First-principles data

## Hf2TiO5 in Pnma
r²SCAN+U results
enthalpy of formation: -3.47 eV atom⁻¹

## Cd1 In1 Pt10 in Cmmm, 2 + 2 superlattice
DFT-r2SCAN results
enthalpy of formation: -0.22 eV atom⁻¹

## Mn1 Ru2 Zn1 in P4/mmm
DFT-r2SCAN results
enthalpy of formation: -0.07 eV atom⁻¹

## Co1 Ge2 V1 in P4/nmm
DFT (LDA) results
remark: doubtful: it includes the strain energy of another functional's geometry
enthalpy of formation: -0.25 eV atom⁻¹

## Ta2NbW5 in Amm2
SOGGA results
enthalpy of formation: -0.09 eV atom⁻¹

## ordered SrPt3Sn0.5Si0.5 in C2/m
DFT-r2SCAN results
enthalpy of formation: -0.79 eV atom⁻¹

## K1 P1 Pb1 in P63mc
DFT-HSE06 results
enthalpy of formation: -0.32 eV atom⁻¹

## As1 Br6 Hg1 Rb2 in Fm-3m
r²SCAN+rVV10 results
enthalpy of formation: -1.05 eV atom⁻¹

## Ag2 Ca1 Cl6 Cs2 in C2/m
r²SCAN+rVV10 results
enthalpy of formation: -1.84 eV atom⁻¹

## LaCoAl in P4/nmm
DFT-r2SCAN results
enthalpy of formation: -0.23 eV atom⁻¹

## Ag1 Li1 Na1 Sb1 in P63mc
PET-OMat-S (machine-learned potential) results
enthalpy of formation: -0.35 eV atom⁻¹

## Hg4 Rh1 in Im-3m
r²SCAN+rVV10 results
enthalpy of formation: -0.06 eV atom⁻¹

## Li3AlH6 (trilithium hexahydroaluminate) in P21/c
DFT-r2SCAN results
enthalpy of formation: -0.33 eV atom⁻¹
measured: Li3AlH6 (R-3): formation enthalpy -311 kJ/mol (most negative of the experimental literature values in a review)

## Pd5 Rh4 V4 in I4/m
DFT-r2SCAN results
enthalpy of formation: -0.27 eV atom⁻¹

## As4 C2 O4 Se3 in C2/c
r²SCAN+D3(BJ) results
enthalpy of formation: -0.17 eV atom⁻¹

## In1 Pd6 Sb1 in P-6m2
DFT-PBEsol results
enthalpy of formation: -0.44 eV atom⁻¹

## CaCd2GeSi in I4mm
DFT-r2SCAN results
enthalpy of formation: -0.23 eV atom⁻¹

## Sn4GeSe5 in Pnma
r²SCAN+rVV10 results
enthalpy of formation: -0.42 eV atom⁻¹

## Br8 Mn2 Tl3 in C2/m
r²SCAN+U+rVV10 results
enthalpy of formation: -0.93 eV atom⁻¹

## Pt2Ag3 in P42/m
SevenNet-0 (machine-learned potential) results
enthalpy of formation: 0.05 eV atom⁻¹

## Ba1 P2 Sr1 Zn1 in Cmc21
SevenNet-l3i5 (machine-learned potential) results
enthalpy of formation: -0.96 eV atom⁻¹

## TiNi2In in Fm-3m
PET-OMat-S (machine-learned potential) results
enthalpy of formation: -0.35 eV atom⁻¹
measured: formation enthalpy -114 kJ/mol (by high-temperature direct reaction calorimetry)

## Cu1 Gd1 In1 in P-62m
rMS-RPBEl results
remark: doubtful: it includes the strain energy of another functional's geometry
enthalpy of formation: -0.43 eV atom⁻¹

## Fe1 Ir1 Pu1 U1 in F-43m
DFT-r2SCAN results
enthalpy of formation: -0.35 eV atom⁻¹

## Re1 S4 Sn1 in P2/m
rev-vdW-DF2 results
enthalpy of formation: -0.41 eV atom⁻¹

## ScCo2B6 in Immm
DFT-r2SCAN results
enthalpy of formation: -0.42 eV atom⁻¹

## ordered In0.8Al0.2P0.6Sb0.2As0.2 in Cm
DFT-PBEsol results
enthalpy of formation: -0.20 eV atom⁻¹

## Ag1 Cu1 Sc1 Si1 in F-43m
DFT (LDA) results
enthalpy of formation: -0.26 eV atom⁻¹

## Sb1 Te1 U2 in R-3m
r²SCAN+rVV10 results
enthalpy of formation: -0.78 eV atom⁻¹

## Mg1 N5 Ti4 in I4/m
DFT-PBEsol results
enthalpy of formation: -1.75 eV atom⁻¹

## Li2RuZnC6N6 in Fm-3m
DFT (LDA) results
remark: doubtful: it includes the strain energy of another functional's geometry
enthalpy of formation: 0.10 eV atom⁻¹

## Al2 Bi1 La1 O6 in Cmc21
DFT-r2SCAN results
enthalpy of formation: -2.93 eV atom⁻¹